composition, source, unit cell volume [Å³]
"ErOs2 (MgZn2 type (C14), P63/mmc, Z = 4)", measured, 212
"NiB (Cmcm, 8 atoms per cell, diffraction)", measured, 64
"ZnH12C3S2N2O6 (Pbcm, Z = 4, 296 K, diffraction)", measured, 1100
"CdSe (P63mc, Z = 2, 300 K)", measured, 112
"Tc (hcp (Mg type), P63/mmc, 2 atoms per cell, 298 K)", measured, 29
"C10H8Br (P-1, Z = 2, 133 K, diffraction)", measured, 403
"TiNi3 (D0_24, P63/mmc, 16 atoms per cell)", measured, 186
"RbBS2 (R-3c, hexagonal axes, Z = 18, diffraction)", measured, 1910